First-principles data

[DFT-LDA] InB3P2Sb2 (space group Cmm2): volume = 17.6 Å³/atom
[vdW-DF-cx] defect chalcopyrite CdIn2Te4 (space group I-4): volume = 34.7 Å³/atom [experiment: volume = 34.10 Å³/atom (diffraction)]